Simulation summary

| crystal | symmetry | case | functional | remark | result | experiment |
|---|---|---|---|---|---|---|
| FeHf2Sb | P21/m, #11 | - | r2SCAN | - | field gradient Vzz (Fe) -4.74 ×10²¹ V/m²; field gradient's asymmetry (Fe) 0.81; field gradient Vzz (Sb) 3.35 ×10²¹ V/m²; field gradient's asymmetry (Sb) 0.88; quadrupole coupling size (Sb) 43.9 MHz; highest NQR line (Sb) 11.8 MHz | - |
| Sn4Ir3 | R-3m, #166 | - | rev-vdW-DF2 | - | density of states within about 0.2 eV of the Fermi level 0.416 states/eV per atom | - |
| La7BiO12 | R-3 | - | r2SCAN+rVV10 | - | shear modulus 40 GPa; Young's modulus 109 GPa | - |
| CaMnB2O6 | R-3, #148 | (10-11) facet, outermost layer O, subsurface half a plane of Ca and B, from the bulk band edges | HSE06 | - | surface ionization energy 7.84 eV | - |
| ordered Hf0.5Zr0.5Mo2 | F-43m, #216 | on the lattice of HfZrCo4 | HSE06 | without LO-TO splitting | highest zone-center phonon 556 cm-1 | - |
| ZrSi2 on CdS(10-10) | - | - | r2SCAN | - | interface energy 0.358 J/m² | - |
| KBrO4 | Pnma, #62 | (100) facet, outermost layer O (out of 3 O), subsurface Br, 2 O (out of 3 O), K, O, O, K and 3 O, from the bulk band edges | r2SCAN | - | surface ionization energy 8.95 eV | - |
| MoMnAl | I4mm | - | r2SCAN | - | volume 14.4 Å³/atom | - |
| ZnTl4Cl6 | Cc, #9 | - | r2SCAN+rVV10 | - | mean Bader charge (Tl) 0.74 e; mean Bader charge (Zn) 1.14 e; mean Bader charge (Cl) -0.69 e | - |
| Zn5Ta | P-62m, #189 | - | r2SCAN | - | volume 14.6 Å³/atom | - |
| AgHg3F7 | C2/m | - | r2SCAN | - | volume 15.6 Å³/atom | - |
| ordered IrGe0.75Si0.25 | Pm, #6 | - | r2SCAN | - | shear modulus 71.2 GPa; Young's modulus 190 GPa; Poisson ratio 0.34; density 13.8 g/cm³; hydrostatic bulk modulus 184 GPa; universal anisotropy index 1.4 | - |
| AlIn6N7 | I-4m2, #119 | - | HSE06 | - | calculated smallest direct gap 0.859 eV | - |
| 1L BiOCl/Al(111) interface | - | - | r2SCAN+rVV10 | - | unrelaxed work of separation 0.266 J/m²; spacing 3.381 Å; work function of the contact 4.123 eV; change of vacuum level on adding the sheet 0.270 eV | - |
| ordered CaSn0.5Si0.5O2I0.5Br0.5 | P-1, #2 | - | HSE06 | - | calculated least direct gap 4.47 eV; calculated band gap with spin-orbit coupling 4.22 eV | - |
| AgCSO3F3 | R-3, #148 | - | r2SCAN+rVV10 | - | volume 13.8 Å³/atom | volume 14.78 Å³/atom (100 K, diffraction) |
| Pt2Ni6V | C2/m, #12 | - | r2SCAN | - | elastic constant (C11) 300 GPa; elastic constant (C12) 190 GPa; elastic constant (C13) 175 GPa; elastic constant (C22) 314 GPa; elastic constant (C23) 182 GPa; elastic constant (C33) 333 GPa | - |
| Ni2Hf0.25Ta0.75Al | Fm-3m, #225 | random mixed crystal | r2SCAN | - | mean nearest neighbour distances (Ni–Hf) 2.65 Å; mean nearest neighbour distances (Ni–Ta) 2.56 Å | - |
| Cd2BaRb2O4 | C2/m, #12 | on the lattice of Cs2BaCd2O4 | r2SCAN | - | lowest optical phonon at the zone centre (negative if imaginary) 49.61 cm⁻¹ | - |
| Ca(SCN)2·2H2O | Pnma, #62 | n-type conduction | r2SCAN+SOC | - | Seebeck coefficient at 300 K (doping 1e+18 per cm³) -662 μV/K; Seebeck coefficient at 300 K (doping 1e+19 per cm³) -464 μV/K; Seebeck coefficient at 300 K (doping 1e+20 per cm³) -271 μV/K; Seebeck coefficient at 300 K (doping 1e+21 per cm³) -112 μV/K | - |
| MnZr2Sc | I4/mmm, #139 | - | r2SCAN | - | states at the Fermi level per eV per atom of its element (Sc 3d) 0.69; states at the Fermi level per eV per atom of its element (Zr 4d) 1.13; states at the Fermi level per eV per atom of its element (Mn 3d) 0.35 | - |
| SiSeS | Cmmm | N on Se's site | r2SCAN+rVV10 with HSE06 band edges | further charges may be stable | zero phonon line (electron capture at charge 0) 2.01 eV; relaxation energy (electron capture at charge 0) 0.42 eV; mean phonon energy (electron capture at charge 0) 46 meV; lower bound on the Huang Rhys factor (electron capture at charge 0) 9.1; classical barrier to nonradiative capture (electron capture at charge 0) 1.50 eV; emission peak if radiative (electron capture at charge 0) 1.59 eV | - |
| Rb5SbO5 | C2, #5 | - | r2SCAN | - | mean Bader charge (Rb) 0.82 e; mean Bader charge (Sb) 2.78 e; mean Bader charge (O) -1.37 e | - |
| Al0.633V0.367Sb | F-43m, #216 | random mixed crystal | r2SCAN+rVV10 | - | formation energy 0.01 eV/atom | - |
| amorphous Ge18Sb19Te63 | - | - | r2SCAN+rVV10 | a learned potential made the glass | harmonic heat capacity (500 K) 0.212 J/(g K); harmonic heat capacity (600 K) 0.212 J/(g K) | - |
| Pr3Sb5O12 | I-43m, #217 | at 300 K | r2SCAN | - | median free path (heat carriers) 34 nm; median speed (heat carriers) 2.4 km/s; median lifetime (heat carriers) 10 ps | - |
| Fd-3m HfW2(110) on Ia-3 Dy2O3(110) | - | - | r2SCAN+rVV10 | - | shortest distance across 1.94 Å; interface dipole 1.82 eV | - |
| Sn2Au2Ca | C2/m, #12 | - | r2SCAN | - | calculated band gap with spin-orbit coupling 0.00 eV | - |
| chalcopyrite MgGeP2 | - | n-type conduction | r2SCAN+SOC | - | Seebeck coefficient at 300 K (doping 1e+18 per cm³) -508 μV/K; Seebeck coefficient at 300 K (doping 1e+19 per cm³) -315 μV/K; Seebeck coefficient at 300 K (doping 1e+20 per cm³) -141 μV/K; Seebeck coefficient at 300 K (doping 1e+21 per cm³) -44 μV/K | - |
| C12H9Cl4NO2 | P-1, #2 | - | r2SCAN+rVV10 | - | mean Bader basin volume (C) 8.2 Å³; mean Bader basin volume (H) 6.7 Å³; mean Bader basin volume (O) 18.0 Å³; mean Bader basin volume (N) 11.0 Å³; mean Bader basin volume (Cl) 27.4 Å³ | - |
| Ga3IrBa | Imma, #74 | - | r2SCAN | - | shear modulus 41 GPa; Young's modulus 106 GPa | - |
| cubic ZnAl2O4(111)/hexagonal LiNbO2(0001) interface | - | - | r2SCAN+rVV10 | - | shortest distance across 1.78 Å | - |